crystal	symmetry	case	method	remark	result	experiment
Pd7Cd	Fm-3m, cubic	-2.4% equibiaxial strain in (110)	PET-OMat-S (machine-learned potential)	-	energy relative to the unstrained structure 11.90 meV per atom; average in-plane stress (σxx + σyy)/2 (tensile > 0) -4.850 GPa	-
scheelite-type LuVO4	-	-	PET-OMAD-S (machine-learned potential)	without LO-TO splitting	ω_max(Γ) 779 cm^-1	highest zone-centre phonon 830 cm⁻¹ (Raman)
ordered Sr0.8Ca0.2H2	R-3m, rhombohedral	-	r2SCAN meta-GGA	-	nearest-neighbour Ca–H distance 2.34 angstrom; nearest-neighbour Sr–H distance 2.50 angstrom	-
NiZn8	I4/mmm, tetragonal	-	r2SCAN meta-GGA	-	Drude plasma energy ħΩ_p 7.82 eV; rms Fermi velocity ⟨v_F²⟩^(1/2) 12.1 ×10⁵ m/s; figure of merit ρ0λ 10.3 ×10⁻¹⁶ Ω m²; minimum plasma energy ħω_p 7.47 eV; largest intraband plasma frequency 8.47 eV; figure of merit ρλ along the optimal transport axis 9.20 ×10⁻¹⁶ Ω m²	-
Sc2MgPd2	P4/mbm, tetragonal	-	r2SCAN meta-GGA	-	N_3d(EF) of Sc in states/(eV·Sc atom) 1.22; N_4d(EF) of Pd in states/(eV·Pd atom) 0.13	-
ordered Hg0.25Cd0.75Te	P-43m, cubic	calculated at 300 K	r2SCAN+rVV10	-	frequency below which phonons contribute 50% of κL 28 cm^-1; frequency below which phonons contribute 90% of κL 79 cm^-1	-
BaGa4O7	Pmn21, orthorhombic	-	r2SCAN meta-GGA	-	mean atomic volume 14.3 Å^3/atom	-
Sr2Sn3O8	C2/m, monoclinic	electrons in the conduction band	HSE06 + spin-orbit coupling	-	thermoelectric power (TEP) at 600 K with doping of 1e+18 per cubic centimetre -455 uV/K; thermoelectric power (TEP) at 600 K with doping of 1e+19 per cubic centimetre -261 uV/K; thermoelectric power (TEP) at 600 K with doping of 1e+20 per cubic centimetre -98 uV/K	-